Task: estimate the a hydrogen-like model (on r2SCAN+rVV10's band mass) result for a Ga substitutional on Ge (Ga_Ge) in ZnAg2GeTe4 (I-4, tetragonal) (remark: a hydrogen-like estimate).
Answer: acceptor CTL w.r.t. VBM 0.03 eV and deepest defect energy level (above the VBM or below the CBM, whichever is closer) 0.03 eV

Task: estimate the PET-MAD-S 1.6 (machine-learned potential) result for Cu7Hg3 (C2/m, monoclinic).
Answer: B_0 113 GPa

Task: estimate the PBEsol result for GaNi8As2 (Immm, orthorhombic).
Answer: calculated density 9.04 g/cm3, ΔE vs. competing phases 31 meV/atom and total density of states (TDOS) at E_F 0.51 per eV per atom

Task: estimate the r2SCAN+D3(BJ) result for Ti2SiAsTe2 (P-4m2, tetragonal).
Answer: density of electronic states g(E) within roughly 0.2 eV on either side of the Fermi level 0.326 states/eV per atom, G_H 38.45 GPa, Hill Young's modulus E_H 93.48 GPa, elastic constant C11 177.7 GPa, elastic constant C12 48.40 GPa and elastic constant C13 22.21 GPa

Experiment gives BiFeO3 (R3c) a bulk modulus of 100 GPa (powder, synchrotron XRD in a diamond anvil cell at room temperature).
Q: What does r2SCAN+U give for rhombohedral bismuth iron oxide (R3c, rhombohedral)?
A: The dω/dP of the highest-frequency phonon is 5.4 cm-1/GPa, the mode Grüneisen parameter γ of the highest optical phonon is 0.89, the minimum mode Grüneisen parameter γ_min (ω ≥ 50 cm-1) is -0.73 and the bulk modulus is 107 GPa.

Task: estimate the r2SCAN result for a neutral Zr vacancy in Sc2ZrN2 (Immm) (Zr-rich).
Answer: unrelaxed formation energy E_f 4.43 eV and variation of the total magnetic moment 0.0 μ_B

Q: What does r2SCAN + SOC give for CoRuRh6 (P4/mmm)?
A: The magnetic anisotropy constant K is -0.088 MJ/m³ and the magneto-crystalline anisotropy energy E_MCA is -0.059 meV per magnetic atom.

Q: What does r2SCAN+rVV10 give for C12H15FN2O4 (C2, monoclinic)?
A: The closest H–O contact distance is 0.97 Å, the closest H–N contact distance is 1.04 Å, the closest C–H contact distance is 1.08 Å, the closest C–O contact distance is 1.23 Å, the NN C–C separation is 1.33 Å and the closest C–N contact distance is 1.36 Å.